Computed values

Task: estimate the r2SCAN+rVV10 result for Sr₂NiAl [R3m].
Answer: cell volume per atom 32.1 A^3/atom

Q: What does r2SCAN+rVV10 give for Ba₂ErInS₅ [Cmc2₁]?
A: The cell volume per atom is 26.3 A^3/atom.

Q: What does DFT-PBEsol give for Zr₂GeTiO₈ [I4̄]?
A: The cell volume per atom is 10.5 A^3/atom.

Task: estimate the DFT (r2SCAN) result for NiMnNp₂S₅ [Cmc2₁].
Answer: cell volume per atom 19.4 A^3/atom

Q: What does r2SCAN+rVV10 give for Ti₃BeP₂ [Pnma]?
A: The cell volume per atom is 13.1 A^3/atom.

When PbCl4 (C2/c) at ambient pressure is measured, the volume is 30.40 Å³/atom (150 K, diffraction).
Task: estimate the rVV10 result for PbCl4 [C2/c] (at 3 GPa).
Answer: cell volume per atom 25.3 A^3/atom

Q: What does DFT (r2SCAN) give for Tl₂TeCl₄I₂ [I4/m]?
A: The cell volume per atom is 33.7 A^3/atom.

Q: What does DFT (r2SCAN) give for PbPtTeO6 [P-31c]?
A: The cell volume per atom is 14.4 A^3/atom.

Task: estimate the DFT (r2SCAN) result for Na2CuAsS4 [I-4].
Answer: cell volume per atom 22.1 A^3/atom

Q: What does DFT (r2SCAN) give for Ti₆Pt₅Cu [C2/m]?
A: The cell volume per atom is 15.2 A^3/atom.

Task: estimate the DFT (r2SCAN) result for Sc₁₁Pt₄Au₉ [Cmmm].
Answer: cell volume per atom 18.9 A^3/atom

Q: What does DFT (r2SCAN) give for TiCo₂Ga₅ [I4/mmm]?
A: The cell volume per atom is 13.6 A^3/atom.

Q: What does DFT (r2SCAN) give for Ti6Sb2P [P-62m]?
A: The cell volume per atom is 17.4 A^3/atom.

Q: What does r2SCAN+rVV10 give for Li3TlU2Se6 [C2/m]?
A: The cell volume per atom is 25.2 A^3/atom.

Task: estimate the DFT (r2SCAN) result for Nb3VSe6 [P6322].
Answer: cell volume per atom 20.3 A^3/atom

Task: estimate the DFT (r2SCAN) result for BaPb₃O₄ [I4mm] (+1.5% axial strain in the [100] direction).
Answer: cell volume per atom 21.3 A^3/atom

Q: What does DFT (r2SCAN) give for Hf7Si [Im-3m]?
A: The cell volume per atom is 20.9 A^3/atom.

Q: What does r2SCAN+U give for Mg6NiFeO8 [Pmmm]?
A: The cell volume per atom is 9.4 A^3/atom.

Q: What does DFT (r2SCAN) give for BaHfTe₃ [R3̄c]?
A: The cell volume per atom is 35.1 A^3/atom.

Q: What does DFT (LDA) give for LuCuO2 [R-3m] (+2% biaxial strain in the (10-10) plane)?
A: The cell volume per atom is 14.3 A^3/atom.

As measured, GaP (F-43m) has a volume of 20.24 Å³/atom (diffraction).
Task: estimate the r2SCANh result for gallium phosphide.
Answer: cell volume per atom 20.2 A^3/atom

Q: What does r2SCAN+rVV10 give for Rb2Se2S [Cmc21]?
A: The cell volume per atom is 32.5 A^3/atom.

In the lab, TiS2 (C2/m) shows a volume of 39.12 Å³/atom (diffraction).
Task: estimate the r2SCAN+D3(BJ) result for TiS2 [R-3m].
Answer: cell volume per atom 19.7 A^3/atom

Q: What does SevenNet-0 (machine-learned potential) give for Mo₈Al [C2/m]?
A: The cell volume per atom is 15.9 A^3/atom.

Q: What does r2SCAN+rVV10 give for Al₅As₃S₃ [P2₁]?
A: The cell volume per atom is 22.6 A^3/atom.

Task: estimate the PET-OMat-S (machine-learned potential) result for Mg₃MnO₄ [Pmmm] (-1.6% isotropic strain within the (010) plane).
Answer: cell volume per atom 9.9 A^3/atom

In experiments on CuCNS (Pbca), the volume is 16.53 Å³/atom (diffraction).
Task: estimate the DFT (r2SCAN) result for β-CuCNS [R3m].
Answer: cell volume per atom 16.9 A^3/atom

Q: What does DFT (r2SCAN) give for Ti₅CuSb₂ [I4/mcm]?
A: The cell volume per atom is 17.4 A^3/atom.

Task: estimate the DFT (r2SCAN) result for Ba₂SnAl [Cm].
Answer: cell volume per atom 43.8 A^3/atom

Task: estimate the DFT (r2SCAN) result for Mg4Pd2Au3 [C2/m].
Answer: cell volume per atom 16.6 A^3/atom

Q: What does SevenNet-0 (machine-learned potential) give for BaPdBiO₆ [P312]?
A: The cell volume per atom is 17.0 A^3/atom.

Q: What does DFT (r2SCAN) give for Sc₄AsS₄ [I4/m]?
A: The cell volume per atom is 20.2 A^3/atom.